First-principles data

monoclinic CsNiMnCl6 (#5)
functional: r2SCAN+U+rVV10
volume: 29.0 A^3/atom

(112)-oriented tetragonal GeS2 surface (#122)
functional: r2SCAN
specific surface energy: 0.45 J m-2

(100)-oriented B2 CoSi surface, outermost layer half a layer of Si, subsurface Co
functional: r2SCAN
shift of the outer Si atoms toward the vacuum, relative to the slab midplane: -0.25 angstrom

orthorhombic ZrTi2Mn (#71)
functional: r2SCAN
incompressibility: 132 GPa

monoclinic LiFeGe2O6 (#15)
functional: r2SCAN+U
max. atomic-sphere spin moment ms: 3.98 μB
measured: LiFeGe2O6 (P21/c): ordered moment 4.48 μB (for Fe, at 1.5 K, by neutron diffraction)

monoclinic CaAsP (#5)
functional: r2SCAN
single-crystal elastic constant C44: 35.8 GPa
single-crystal elastic constant C55: 33.7 GPa
single-crystal elastic constant C66: 34.7 GPa
single-crystal elastic constant C15: 0.1 GPa
single-crystal elastic constant C25: -7.8 GPa
single-crystal elastic constant C35: -11.9 GPa

monoclinic FrHg3Cl7 (#12)
functional: r2SCAN+rVV10 shifted to the HSE06 gap
refractive index at 589 nm in a direction 39° from the a axis: 1.84
RI at 589 nm (along b): 1.96
refractive index (589 nm, 37° from c): 2.15

A15 V3Si (Pm-3n), neutral V vacancy, V-rich
functional: r2SCAN
E_f (unrelaxed): 2.66 eV

orthorhombic Y2PtSi (#38)
functional: r2SCAN
remark: metallic, and in good metals electrons carry most of the heat
electronic thermal conductivity LσT at 300 K (Wiedemann–Franz): 14 W/m·K
B/G: 2.28
longitudinal sound velocity vL: 4.56 km/s
transverse elastic wave velocity vt: 2.40 km/s
mean sound velocity vm: 2.68 km/s
ΘD: 284 K
lower limit of lattice thermal conductivity: 0.66 W/m·K

PbSe(100) (Fm-3m) on top of GaS(0001) (P6_3/mmc)
functional: r2SCAN+rVV10
work of separation: 0.32 J m-2
shortest nearest-neighbour distance across the interface: 3.56 angstrom
interface dipole: 0.07 eV

Al7S10 (R32)
functional: r2SCAN + spin-orbit coupling
r2SCAN band gap with spin-orbit coupling: 3.09 eV

Sr on ZnS(110)
functional: r2SCAN
specific interfacial energy: -3.95 J m-2

tetragonal Ca2NiRh4As3 (#115)
functional: r2SCAN
Ni local moment: 0.70 μB

orthorhombic La3Ga11 (#71)
functional: r2SCAN
real permittivity ε′ at 633 nm: -8.3
imaginary part of the relative permittivity at 633 nm: 29

FeAsS (P21/c)
functional: r2SCAN + spin-orbit coupling
remark: The undoped crystal's own electrons and holes change the coefficient by 10 μV/K or more up to 10¹⁸ per cm³ at 600 K and up to 10²⁰ at 900 K, and the second set's often at heavier doping and lower temperature too. Those values, of which some even have their sign reversed, hang on the gap, and on giving electrons and holes the same relaxation time. r2SCAN usually makes a gap too narrow
carrier concentration n = p in the undoped material at 600 K: 3.4e+17 per cm³
carrier concentration n = p in the undoped material at 900 K: 9.8e+18 per cm³

monoclinic ZnIn2Te2Se2 (#5)
functional: r2SCAN+rVV10 and r2SCAN
remark: signs depend on the cell's orientation
piezo constant e34: -0.09 C/m2
piezo constant e36: 0.07 C/m2